formula  symmetry  method  volume [Å³ per atom]  expt.
orthorhombic Ti3Ta2NbMn3Ru3  Cmm2  PET-OMat-S (machine-learned potential)  14.6  -
orthorhombic Ba5As2OS  Cmc21  r²SCAN+rVV10  32.4  -
tetragonal CaAlSi  I41md  r2SCAN  22.0  -
monoclinic K2FeGe3Se8  P21  r2SCAN  29.6  volume = 28.22 Å³/atom (153 K, diffraction)